Simulation summary

In2AlSb3 (I-4m2, No. 119) by rSCAN => theoretical band-gap energy 0.56 eV
AuSbTe (C2/c, No. 15) by HSE => theoretical band-gap energy 0.43 eV
cubic perovskite PbTiO3, Pm-3m starting model by HSEsol => theoretical band-gap energy 2.68 eV
MgO (Fm-3m), -1% biaxial strain in the (111) plane by GW (G0W0@PBE) => theoretical band-gap energy 7.34 eV; vs measured: unstrained MgO (rock salt, Fm-3m): band gap = 7.7 eV
wurtzite AlN (P63mc), at 5 GPa by GGA-PBEsol => theoretical band-gap energy 4.31 eV; vs measured: AlN (wurtzite, P63mc) at ambient pressure: band gap = 6.2 eV (300 K, direct)
AuS (C2/m, No. 12) by HSE => theoretical band-gap energy 0.00 eV
Ge5Te4Se (R3m) by HSE => theoretical band-gap energy 0.72 eV
Nd2UO6 (Immm, No. 71) by HSE (remark: 4f levels left out) => theoretical band-gap energy 3.14 eV
KPdRhF6 (P4mm, No. 99) by HSE => theoretical band-gap energy 0.00 eV
K3TaO8 (I-42m, No. 121), +0.75% equibiaxial strain in (001) by HSE06@PBE => theoretical band-gap energy 5.61 eV
ScGaO3 (R3m, No. 160) by DD-r²SCANH with spin-orbit coupling => theoretical band-gap energy 5.88 eV
KAlS2 (I-42d) by HSEsol => theoretical band-gap energy 4.80 eV
ZrIn3 (I4/mmm) by r²SCAN => theoretical band-gap energy 0.00 eV
Ta3VO10 (Pm, No. 6), +1.5% equibiaxial strain in (100) by r²SCANh => theoretical band-gap energy 2.51 eV
InRhSe2Cl2 (P21/m) by HSE => theoretical band-gap energy 1.70 eV
HfZrO4 (I-4m2) by HSE => theoretical band-gap energy 5.71 eV
Sr3Bi2O8 (R-3m, No. 166), constrained to the Sr3V2O8 lattice by PBE0 => theoretical band-gap energy 3.46 eV
diamond cubic Si (Fd-3m) by HSEsol => theoretical band-gap energy 1.10 eV; vs measured: band gap = 1.12 eV (cubic, 298 K)
Cs2PbTa2O7 (Imm2, No. 44) by DD-r²SCANH with spin-orbit coupling => theoretical band-gap energy 4.95 eV
SiSn (P63mc, No. 186), pressure: 2 GPa by LAK => theoretical band-gap energy 0.82 eV
ScPd2Al3 (P6/mmm, No. 191) by r²SCAN => theoretical band-gap energy 0.00 eV
2H-SnS2 (P-3m1) by GW (G0W0@PBEsol) => theoretical band-gap energy 1.92 eV; vs measured: band gap = 2.17 eV
GaAl5N4As2 (P3m1, No. 156), (0001) plane strained biaxially by +3%, remaining dimensions unchanged by GGA-PBE => theoretical band-gap energy 0.00 eV
BaCa2Sb2 (P-3m1) by HSE => theoretical band-gap energy 1.73 eV
IrCu3Al6 (P3m1, No. 156) by r²SCAN => theoretical band-gap energy 0.00 eV
NaAsTe2 (R-3m, No. 166) by HSE => theoretical band-gap energy 1.21 eV
Hg4Te3S (P-43m, No. 215) by GGA-PBE => theoretical band-gap energy 0.00 eV
rock-salt CaS, +1.6% equibiaxial strain in (111) by r²SCAN => theoretical band-gap energy 2.77 eV; vs measured: unstrained CaS (Fm-3m): band gap = 4.43 eV
KBeB3C2 (P212121, No. 19) by HSE => theoretical band-gap energy 1.62 eV
GdFe4Si4 (P4/nmm, No. 129) by r²SCAN => theoretical band-gap energy 0.00 eV
gamma-ZrH (P42/mmc), at 6 GPa by GGA-PBE => theoretical band-gap energy 0.00 eV
Na2Ge(BO3)2 (R-3m, No. 166) by HSE => theoretical band-gap energy 4.04 eV